DFT results

crystal, symmetry, experimental value, functional, calculated band gap [eV]
CaSc3Zr2N6, C2/m, -, r2SCAN, 0.00
Mg3Cd(CO3)4, "R32, rhombohedral", -, HSE06, 5.79
Sr2CuGaO3S, "P4/nmm, tetragonal", "band gap 2.43 eV (powder, diffuse reflectance)", PBEsol+D3, 0.65
gallium orthoarsenate (GaAsO4), "C222_1, orthorhombic", -, HSE06, 5.44